Simulation summary

## tetragonal FeCo2F6 [P42/mnm]
r2SCAN+U results
shear modulus of elasticity: 33.8 GPa
Young's modulus: 92.3 GPa
Poisson's ratio ν: 0.37
density ρ: 4.48 g/cm³
bulk modulus −V(∂P/∂V): 113 GPa
universal elastic anisotropy index: 3.6

## monoclinic SnCa2S4 [C2/m]
r2SCAN+rVV10 results
shear modulus of elasticity: 19 GPa
Young's modulus: 50 GPa

## tetragonal Au4Ag4Pd [I4/mmm]
DFT (r2SCAN) results
shear modulus of elasticity: 30.0 GPa
Young's modulus: 83.5 GPa
Poisson's ratio ν: 0.39
density ρ: 14.3 g/cm³
bulk modulus −V(∂P/∂V): 132 GPa
universal elastic anisotropy index: 1.2

## orthorhombic calcium indate (CaIn2O4) [Pnma]
DFT (r2SCAN) results
shear modulus of elasticity: 70.5 GPa
Young's modulus: 183 GPa
Poisson's ratio ν: 0.30
density ρ: 6.30 g/cm³
bulk modulus −V(∂P/∂V): 148 GPa
universal elastic anisotropy index: 0.19

## monoclinic Ni2LaCa3 [C2/m]
r2SCAN+rVV10 results
shear modulus of elasticity: 13.4 GPa
Young's modulus: 34.7 GPa
Poisson's ratio ν: 0.29
density ρ: 3.65 g/cm³
bulk modulus −V(∂P/∂V): 27.7 GPa
universal elastic anisotropy index: 0.84

## trigonal Ge2TcO6 [P-31m]
DFT (r2SCAN) results
shear modulus of elasticity: 143 GPa
Young's modulus: 360 GPa

## monoclinic Zn3Cu8Ni [Pm]
DFT (r2SCAN) results
shear modulus of elasticity: 52.9 GPa
Young's modulus: 142 GPa
Poisson's ratio ν: 0.34
density ρ: 8.93 g/cm³
bulk modulus −V(∂P/∂V): 151 GPa
universal elastic anisotropy index: 2.1

## cubic MgTb2S4 [Fd-3m]
DFT (r2SCAN) results
shear modulus of elasticity: 26 GPa
Young's modulus: 70 GPa

## tetragonal ditantalum boride (Ta2B) [I4/mcm]
DFT (r2SCAN) results
shear modulus of elasticity: 193 GPa
Young's modulus: 465 GPa

## tetragonal HfSiAs [P4/nmm]
DFT (r2SCAN) results
shear modulus of elasticity: 86.5 GPa
Young's modulus: 213 GPa
Poisson's ratio ν: 0.23
density ρ: 8.82 g/cm³
bulk modulus −V(∂P/∂V): 131 GPa
universal elastic anisotropy index: 0.37

## CoSc7Br12 [R-3]
r2SCAN+rVV10 results
shear modulus of elasticity: 20.3 GPa
Young's modulus: 49.5 GPa
Poisson's ratio ν: 0.22
density ρ: 4.23 g/cm³
bulk modulus −V(∂P/∂V): 29.4 GPa
universal elastic anisotropy index: 0.12

## orthorhombic CoTi3C [Cmcm]
DFT (r2SCAN) results
shear modulus of elasticity: 90.6 GPa
Young's modulus: 231 GPa
Poisson's ratio ν: 0.27
density ρ: 5.45 g/cm³
bulk modulus −V(∂P/∂V): 170 GPa
universal elastic anisotropy index: 0.15

## triclinic GdLa17O24Cl6 [P1]
DFT (r2SCAN) results
shear modulus of elasticity: 19 GPa
Young's modulus: 52 GPa

## monoclinic CuLa2SbS6 [P21/c]
DFT (r2SCAN) results
shear modulus of elasticity: 22.0 GPa
Young's modulus: 59.9 GPa
Poisson's ratio ν: 0.36
density ρ: 4.92 g/cm³
bulk modulus −V(∂P/∂V): 69.8 GPa
universal elastic anisotropy index: 1.2

## hexagonal Mn4Zr2P3 [P-62m]
DFT (r2SCAN) results
shear modulus of elasticity: 97.9 GPa
Young's modulus: 241 GPa
Poisson's ratio ν: 0.23
density ρ: 6.56 g/cm³
bulk modulus −V(∂P/∂V): 150 GPa
universal elastic anisotropy index: 0.57

## zincospiroffite (Zn2Te3O8)
DFT (r2SCAN) results
shear modulus of elasticity: 20.8 GPa
Young's modulus: 54.3 GPa
Poisson's ratio ν: 0.31
density ρ: 5.54 g/cm³
bulk modulus −V(∂P/∂V): 45.7 GPa
universal elastic anisotropy index: 1.6

## FeCo5Ga4 [R-3m]
DFT (r2SCAN) results
shear modulus of elasticity: 96 GPa
Young's modulus: 245 GPa

## CaAuInGa [Cmc21]
DFT (r2SCAN) results
shear modulus of elasticity: 38.4 GPa
Young's modulus: 97.0 GPa
Poisson's ratio ν: 0.26
density ρ: 8.10 g/cm³
bulk modulus −V(∂P/∂V): 67.0 GPa
universal elastic anisotropy index: 0.43

## tetragonal tungsten trioxide [P4/nmm]
DFT (r2SCAN) results
shear modulus of elasticity: 97.7 GPa
Young's modulus: 245 GPa
Poisson's ratio ν: 0.25
density ρ: 6.90 g/cm³
bulk modulus −V(∂P/∂V): 149 GPa
universal elastic anisotropy index: 2.4
measured: WO3 (P21/c): density 7.16 g/cm³ (crystalline, approximate), bulk modulus 27 GPa

## rock-salt scandium arsenide
DFT-PBEsol results
shear modulus of elasticity: 58 GPa
Young's modulus: 143 GPa

## orthorhombic In2IrLa [Cmcm]
DFT (r2SCAN) results
shear modulus of elasticity: 27.2 GPa
Young's modulus: 74.0 GPa
Poisson's ratio ν: 0.36
density ρ: 9.96 g/cm³
bulk modulus −V(∂P/∂V): 88.9 GPa
universal elastic anisotropy index: 3.3

## tetragonal Rh5TaMg4 [P4/mmm]
DFT (r2SCAN) results
shear modulus of elasticity: 69.2 GPa
Young's modulus: 178 GPa
Poisson's ratio ν: 0.29
density ρ: 8.70 g/cm³
bulk modulus −V(∂P/∂V): 139 GPa
universal elastic anisotropy index: 0.16

## tetragonal Cr2GeO6 [P42/mnm]
r2SCAN+U results
shear modulus of elasticity: 124 GPa
Young's modulus: 320 GPa

## trigonal Y2CI2 [P-3m1]
r2SCAN+rVV10 results
shear modulus of elasticity: 23.1 GPa
Young's modulus: 57.7 GPa
Poisson's ratio ν: 0.25
density ρ: 5.46 g/cm³
bulk modulus −V(∂P/∂V): 33.4 GPa
universal elastic anisotropy index: 3.4

## V3(PO4)2 [P4332]
r2SCAN+U results
shear modulus of elasticity: 91 GPa
Young's modulus: 227 GPa

## monoclinic silicon diselenide (SiSe2) [P21/c]
r2SCAN+rVV10 results
shear modulus of elasticity: 8.3 GPa
Young's modulus: 21.0 GPa
Poisson's ratio ν: 0.27
density ρ: 3.80 g/cm³
bulk modulus −V(∂P/∂V): 14.7 GPa
universal elastic anisotropy index: 5.1
measured: SiSe2 (Ibam): density 3.65 g/cm³

## Li4Mn3V(PO4)4 [Pm]
r2SCAN+U results
shear modulus of elasticity: 49.1 GPa
Young's modulus: 125 GPa
Poisson's ratio ν: 0.28
density ρ: 3.46 g/cm³
bulk modulus −V(∂P/∂V): 93.1 GPa
universal elastic anisotropy index: 0.14

## trigonal TcMg2Sc3 [P-3m1]
DFT (r2SCAN) results
shear modulus of elasticity: 27 GPa
Young's modulus: 74 GPa

## cubic Rh7Mg4Ge6 [Im-3m]
DFT (r2SCAN) results
shear modulus of elasticity: 59 GPa
Young's modulus: 157 GPa

## monoclinic Fe2CuGeC2O4F12 [C2/m]
r2SCAN+rVV10 results
shear modulus of elasticity: 26 GPa
Young's modulus: 68 GPa

## hexagonal molybdenum mononitride (MoN) [P63/mmc]
DFT (r2SCAN) results
shear modulus of elasticity: 227 GPa
Young's modulus: 567 GPa
measured: MoN (P63mc): shear modulus 190 GPa (ultrasonic sound velocities)

## tetragonal Ag4Mg3Sc [P4/mmm]
DFT (r2SCAN) results
shear modulus of elasticity: 33.1 GPa
Young's modulus: 86.3 GPa
Poisson's ratio ν: 0.31
density ρ: 6.14 g/cm³
bulk modulus −V(∂P/∂V): 74.0 GPa
universal elastic anisotropy index: 1.8